crystal, space group, system, method, remark, result, measured
ecandrewsite (zinc metatitanate), -, "C substitutional on O, 1 in 24", DFT-HSE06, -, computed largest gap near EF 2.039 eV; computed gap between the highest occupied and lowest unoccupied levels 2.039 eV; net spin magnetic moment per cell 2 Bohr magnetons; largest on-site spin moment 1.027 Bohr magnetons, undoped ZnTiO3 (R-3): band gap = 3.06 eV
monoclinic LaY3Sc4O12, "Pm, #6", "Ti substitutional on Sc (site 1 of 2), 1 in 8", TPSSh, -, computed largest gap near EF 3.236 eV; computed gap between the highest occupied and lowest unoccupied levels 1.595 eV; net spin magnetic moment per cell 1 Bohr magnetons; largest on-site spin moment 0.797 Bohr magnetons, -
monoclinic GaAl6As6Sb, "Cm, #8", "neutral H interstitial defect, 42-atom cell", DFT-PBEsol, -, computed largest gap near EF 1.162 eV; computed gap between the highest occupied and lowest unoccupied levels 0.000 eV, -
Ga3Al4N7, Cm, "Ge substituting for Ga (site 1 of 3), 1 in 6", DFT-HSE06, -, computed largest gap near EF 4.083 eV; computed gap between the highest occupied and lowest unoccupied levels 0.000 eV, -
orthorhombic Zr2TiGeO8, "Cmmm, #65", "P substitutional on O (next to 1 Ge and 2 Zr), 1 in 32", DFT-HSE06, -, computed largest gap near EF 1.549 eV; computed gap between the highest occupied and lowest unoccupied levels 1.549 eV; net spin magnetic moment per cell 1 Bohr magnetons; largest on-site spin moment 0.419 Bohr magnetons, -
monoclinic NaSeAsS, "Cc, #9", "neutral S on the Se site, 32-atom cell", HSE12, -, computed largest gap near EF 2.037 eV; computed gap between the highest occupied and lowest unoccupied levels 2.037 eV, -
monoclinic VOF2 (vanadium oxydifluoride), "Cc, #9", -, HISS, doubtful, computed largest gap near EF 4.712 eV, -
rhombohedral CaIn2PbCl6, "R3, #146", "neutral Xe interstitial defect, 30-atom cell", PBE0-1/3, -, computed largest gap near EF 4.029 eV; computed gap between the highest occupied and lowest unoccupied levels 4.029 eV, -
orthorhombic Rb2PdF2Cl2, "Cmmm, #65", "neutral native Pd interstitial, 28-atom cell", HISS, "doubtful: the run may have ended in a false, metastable or unconverged electronic or spin state", computed largest gap near EF 0.894 eV; computed gap between the highest occupied and lowest unoccupied levels 0.000 eV; net spin magnetic moment per cell 2 Bohr magnetons; largest on-site spin moment 0.754 Bohr magnetons, -
monoclinic Mg2Ge2PAs3, "C2, #5", "Sn substitutional on Ge, 1 in 8", SCAN+rVV10, -, computed largest gap near EF 1.241 eV; computed gap between the highest occupied and lowest unoccupied levels 1.241 eV, -
FeWO4Cl, P4/nmm, -, DFT-HSE06, not the ground state, computed largest gap near EF 3.274 eV; computed gap between the highest occupied and lowest unoccupied levels 3.274 eV; largest on-site spin moment 4.112 Bohr magnetons, -
Ge3PO4F3, P1, -, HLE16, -, computed largest gap near EF 5.319 eV; computed gap between the highest occupied and lowest unoccupied levels 5.319 eV, -
trigonal Ba5Nb4O15, "P-3m1, #164", "Ni substitutional on Nb (3-fold site), 1 in 4", rMS-RPBEl, doubtful, computed largest gap near EF 1.141 eV, "undoped Ba5Nb4O15 (P-3m1): band gap = 3.59 eV (powder, UV-vis diffuse reflectance)"
ZnS, P3m1, "Ir substituting for Zn (site 5 of 8), 1 in 24", ωB97X, "doubtful: the moment doesn't fit the electron count, so bands are partly filled on this k-mesh", computed largest gap near EF 0.424 eV; computed gap between the highest occupied and lowest unoccupied levels 0.000 eV; net spin magnetic moment per cell 2 Bohr magnetons; largest on-site spin moment 1.468 Bohr magnetons, undoped ZnS (phase not stated): band gap = 3.7 eV (298 K)
monoclinic BaAl4O7, "C2/c, #15", "neutral vacancy on the O sublattice (site 3 of 4), 48-atom cell", r²SCAN+D3(BJ), -, computed largest gap near EF 3.710 eV; computed gap between the highest occupied and lowest unoccupied levels 3.710 eV, -
triclinic InAl3B2As6, "P1, #1", "Ga substitutional on Al (site 2 of 3), 1 in 6", M05-2X, -, computed largest gap near EF 2.753 eV; computed gap between the highest occupied and lowest unoccupied levels 2.753 eV, -
monoclinic ScO2 (scandium dioxide), "C2/m, #12", "Se substitutional on O (next to 4 Sc), 1 in 16", DFT (LDA), -, computed largest gap near EF 2.623 eV; computed gap between the highest occupied and lowest unoccupied levels 2.623 eV, -
monoclinic Y6TaNbO14, "C2/m, #12", -, DFT-HSE06, -, computed largest gap near EF 4.702 eV; computed gap between the highest occupied and lowest unoccupied levels 4.702 eV, -
CsIF6, R-3, -, B3PW91, -, computed largest gap near EF 5.701 eV; computed gap between the highest occupied and lowest unoccupied levels 5.701 eV, -
trigonal W2Mo2STe7, "P3m1, #156", "Cr substitutional on W (next to 6 Te), 1 in 6", DFT-HSE06, -, computed largest gap near EF 0.527 eV; computed gap between the highest occupied and lowest unoccupied levels 0.527 eV, -
wolframite-type GaTaO4, P2/c, "Li substituting for Ga, 1 in 4", DFT-HSE06, -, computed largest gap near EF 3.967 eV; computed gap between the highest occupied and lowest unoccupied levels 0.245 eV; net spin magnetic moment per cell 2 Bohr magnetons; largest on-site spin moment 0.516 Bohr magnetons, "undoped GaTaO4 (P2/c): band gap = 4.61 eV (powder, diffuse reflectance)"
triclinic Ag2CdZn3Ga2S8, "P1, #1", "Au substitutional on Zn (site 3 of 3), 1 in 6", DFT-HSE06, "doubtful: the cells may be in different spin or electronic states, so their differences needn't come from the stated change", computed largest gap near EF 1.991 eV; computed gap between the highest occupied and lowest unoccupied levels 0.000 eV, -
rhombohedral Ba4PtO6, "R-3c, #167", "In substitutional on Pt, 1 in 4", DFT-PBEsol, "doubtful: the moment doesn't fit the electron count, so bands are partly filled on this k-mesh", computed largest gap near EF 2.022 eV; computed gap between the highest occupied and lowest unoccupied levels 0.000 eV, -
orthorhombic MnSe (manganese selenide), "Pmm2, #25", "Cr substitutional on Mn (7-fold site), 1 in 12", DFT-HSE06, -, computed largest gap near EF 1.743 eV; computed gap between the highest occupied and lowest unoccupied levels 1.743 eV; net spin magnetic moment per cell 1 Bohr magnetons; largest on-site spin moment 4.502 Bohr magnetons, "undoped MnSe (NaCl type, Fm-3m): band gap = 2.5 eV"